First-principles data

1. zinc-blende ZnSe (space group No. 216), +3% [001] uniaxial strain: DFT (r2SCAN) static permittivity 10; vs experiment: unstrained ZnSe (zincblende, F-43m): static permittivity 9.2
2. FeSnSbO6 (space group No. 163): r²SCAN+U computed least direct gap 2.42 eV, computed band gap with spin-orbit coupling 2.42 eV
3. KO3Cl phase I: DFT (PBEsol) bulk modulus 17 GPa
4. ZnFeF5 (space group P21/c): r²SCAN+U shear modulus 27.4 GPa, Young's modulus 61.5 GPa, Poisson ratio 0.12, density 4.10 g/cm³, hydrostatic bulk modulus 22.7 GPa, universal anisotropy index 1.6
5. Ti4TaIn3 (space group No. 139): DFT (r2SCAN) mean interband ε2 from 800 to 2500 nm 39
6. MnGeSe3 (space group No. 11): r²SCAN+rVV10 states at the Fermi level per eV per atom of its element (Mn 3d) 0.52, states at the Fermi level per eV per atom of its element (Ge 4s) 0.12, states at the Fermi level per eV per atom of its element (Ge 4p) 0.099, states at the Fermi level per eV per atom of its element (Se 4p) 0.41
7. BixSb1−xO2 (x = 0.5) (space group No. 15), random solid solution: DFT (r2SCAN) volume 14 Å³/atom
8. Mg3SnBr8 (space group No. 166): r²SCAN+rVV10 mean Bader charge (Mg) 1.71 e, mean Bader charge (Sn) 1.17 e, mean Bader charge (Br) -0.79 e
9. La2MnZnAs2S2 (space group P-4m2): HSEsol largest spin moment on one atom 4.227 μB
10. Cs4K2BiP (space group No. 187): DFT (r2SCAN) r2SCAN gap without the coupling 0.39 eV
11. KCa2Nb3O10 (space group P21/m): hybrid DFT (HSE06) computed least direct gap 3.45 eV, computed band gap with spin-orbit coupling 3.45 eV; vs experiment: optical gap 3.5 eV (at an unstated temperature)
12. Mg8In2Sn (space group No. 12): DFT (r2SCAN) interband ε2 (3 eV) 6.2, interband ε2 (5 eV) 1.2
13. VPt2S5Se (space group No. 156): HSE06+D3(BJ) volume 18 Å³/atom
14. (010) Zr3MoC2N2 surface (space group No. 8), t_film = 6.4 Å: DFT (r2SCAN) computed band gap 0.0 eV
15. Sc6SbAs5 (space group No. 12): DFT (r2SCAN) permittivity at 633 nm (ε1) 8.9, permittivity at 633 nm (ε2) 14
16. BaSn2Te3 (space group P-3m1), P-3m1 order with 17% unlike pairs: hybrid DFT (HSE06) energy relative to the P-3m1 order with 33% unlike pairs -12.02 meV/atom
17. Ba2LaInSe4 (space group No. 10): r²SCAN and r²SCAN+rVV10 electronic permittivity 6.68, ionic permittivity 12.5, refractive index 2.58, birefringence 0.220, reflectance below the gap 0.195, electronic polarisability 41.4 Å³ per formula unit
18. Sr2Ca2As2O (space group I4/mmm), electrons: r²SCAN + SOC highest power factor over relaxation time (300 K) 2.8 ×10¹⁰ W/(m K² s), highest power factor over relaxation time (600 K) 7.5 ×10¹⁰ W/(m K² s), highest power factor over relaxation time (900 K) 13 ×10¹⁰ W/(m K² s)
19. SrMg2Sb2 (space group P-3m1), interstitial Mg, in the growth that favours it most: r²SCAN+rVV10 with HSE06 band edges (remark: further charges may be stable) formation energy with Fermi level in mid gap 0.96 eV
20. Hf4TiN4 (space group I4/m): DFT (PBEsol) density 12.34 g/cm³, energy above competing phases 34 meV/atom, states at Fermi level 0.51 per eV per atom
21. Ba4Nb2O9 (space group P-6): DFT (r2SCAN) computed band gap 4.0 eV
22. cobalt monoboride (space group No. 63): DFT (r2SCAN) quadrupole coupling size (B) 0.172 MHz, highest NQR line (B) 0.099 MHz
23. gold(II) sulfate (space group No. 61): r²SCAN+rVV10 electron mass within layers 16 m_e, electron density of states mass 11 m_e, effective density of conduction states at 300 K 9.5e+20 per cm³, distance to the next conduction band 0.00 eV, hole mass 8.1 m_e, hole mass within layers 6.0 m_e
24. YPd5Al (space group No. 123): DFT (r2SCAN) states at the Fermi level 0.28 per eV per atom
25. Rb2GeO3 (space group P21/c): DFT (r2SCAN) energy above hull 0.0 meV/atom, cohesive energy 4.21 eV/atom, density 4.03 g/cm³
26. Hf4CuN2S (space group P-6m2): DFT (PBEsol) density of states within about 0.2 eV of the Fermi level 0.468 states/eV per atom, shear modulus (Hill average) 98.76 GPa, Young's modulus (Hill average) 251.5 GPa, elastic constant C11 316.5 GPa, elastic constant C12 120.4 GPa, elastic constant C13 124.4 GPa
27. rock-salt silver(I) chloride (space group No. 225): SCAN elastic constant C33 74.1 GPa, elastic constant C44 5.6 GPa, elastic constant C66 5.6 GPa; vs experiment: C44 6.25 GPa (single crystal, 293 K, ultrasonic)
28. NaTl3F6 (space group Fm-3m): DFT (r2SCAN) energy above hull 0.0 meV/atom, cohesive energy 3.47 eV/atom, density 7.38 g/cm³, formation energy with spin-orbit coupling -2.156 eV/atom
29. BaPt2Al (space group Pmmn): DFT (r2SCAN) states at Fermi level with spin-orbit coupling 0.35 per eV per atom
30. (001) CsYbI3 surface (space group No. 62), t_film = 8.3 Å: DFT (r2SCAN) (remark: doubtful) surface ionization energy 3.2 eV
31. C14H14N4S4 (space group No. 15): r²SCAN+rVV10 electrons per atom (filled shells, C 2p) 2.8, band centre from the valence band top (filled shells, C 2p) -4.90 eV, electrons per atom (filled shells, H 1s) 0.7, band centre from the valence band top (filled shells, H 1s) -5.33 eV, electrons per atom (filled shells, N 2p) 3.4, band centre from the valence band top (filled shells, N 2p) -3.81 eV
32. La3Ni4Sn2 (space group No. 12): DFT (r2SCAN) field gradient Vzz (Sn) -0.82 ×10²¹ V/m², field gradient's asymmetry (Sn) 0.61